First-principles data

1. monoclinic Ba2CaH6P4O16 (P2_1/c): DFT (r2SCAN) effective mass of holes at 2° to the a-axis 6.0 m0, effective hole mass along a direction tilted 2° from the normal to the a–b plane 44 m0
2. tetragonal hafnium silicide (Hf3Si2) (P4/mbm): DFT (r2SCAN) Hf 5d partial density of states at the Fermi level per eV per Hf atom 0.87, Si 3p partial density of states at the Fermi level per eV per Si atom 0.13
3. rhombohedral thorium nitride fluoride (R-3m): DFT (r2SCAN) B/G ratio 2.20, speed of sound (longitudinal) 5.03 km/s, transverse elastic wave velocity v_t 2.67 km/s, mean sound speed 2.99 km/s, Debye temperature 355 K, minimum phonon thermal conductivity 0.92 W/(m K)
4. amorphous HfO2 covered by crystalline Hf3NbN4: r²SCAN with HSE06 band edges (remark: a learned potential made the glass; doubtful) hole Schottky barrier 4.446 eV
5. monoclinic strontium molybdate (C2/c), on the lattice of HgMoO4: r²SCAN+D3(BJ)-ATM (remark: without LO-TO splitting) ω_max(Γ) 894 cm^-1 [experimental value: unstrained SrMoO4 (I41/a): highest zone-centre phonon 888 cm⁻¹ (spontaneous Raman)]
6. Sr3Co2Sn7 (Cmmm): DFT (r2SCAN) ΔE_f -0.36 eV/atom
7. Ba2ZnSeO6 (Fm-3m), +2.4% biaxial strain in the (001) plane, other dimensions held: DFT (r2SCAN) lowest zone-centre optic mode frequency (negative when imaginary) 54.17 cm^-1
8. orthorhombic calcium yttrium manganese oxide (CaYMn2O6) (Pmc2_1): r²SCAN+U ħω_p 2.52 eV, rms electron group velocity at E_F 4.21 ×10⁵ m/s, ρ_0 × λ 35.3 ×10⁻¹⁶ Ω m², lowest plasma frequency ω_p 2.35 eV, Drude plasma energy (maximum over directions) 2.68 eV, ρ × λ (best axis) 31.1 ×10⁻¹⁶ Ω m²
9. SrMg4Ga (Cmcm), (010) surface, ending in 2 Mg over Mg: DFT (r2SCAN) work function 3.46 eV
10. rhombohedral boron monosulfide (R-3m): hybrid DFT (HSE06) calculated monolayer bandgap E_g 3.98 eV
11. Rb3SeS2 (P-62m): r²SCAN+rVV10 calculated band gap E_g 1.41 eV
12. tetragonal intermetallic MnPd2Cu (P4/mmm): DFT (r2SCAN) local magnetic moment on Mn 4.13 μB, local magnetic moment on Pd 0.17 μB